Simulation summary

Cu1 S1 Tl1 (P4/nmm, #129), compare: structure by RPBE → V_RPBE 29.30 Å³/atom, formation energy computed using the RPBE functional -0.241 eV atom⁻¹ [expt.: formation enthalpy = -88.31 kJ/mol (298 K, EMF of cells with a Cu+ solid electrolyte)]
F6 K1 Nb1 (P-31c, #163), compare: structure by RPBE → V_RPBE 25.93 Å³/atom, formation energy computed using the RPBE functional -3.133 eV atom⁻¹ [expt.: F6 K1 Nb1 (P-4c2): volume = 16.85 Å³/atom (diffraction)]
Hg4 S3 Se1 (Pm, #6), compare: mixture by RPBE → V_RPBE 48.49 Å³/atom, formation energy computed using the RPBE functional -0.073 eV atom⁻¹
Ca1 F6 Na1 Sc1 (P3, #143), compare: mixture by RPBE → V_RPBE 15.13 Å³/atom, formation energy computed using the RPBE functional -3.563 eV atom⁻¹
Al1 B2 Ir5 Sc2 (P4/mbm, #127), compare: elements by RPBE → V_RPBE 13.69 Å³/atom, formation energy computed using the RPBE functional -0.899 eV atom⁻¹
P3 Pd1 (Im-3, #204), compare: mixture by RPBE → V_RPBE 17.73 Å³/atom, formation energy computed using the RPBE functional -0.243 eV atom⁻¹
Lu6(BO3)4(CO3)2(C2O4) (P21/c), compare: mixture by RPBE → V_RPBE 13.22 Å³/atom, formation energy computed using the RPBE functional -2.447 eV atom⁻¹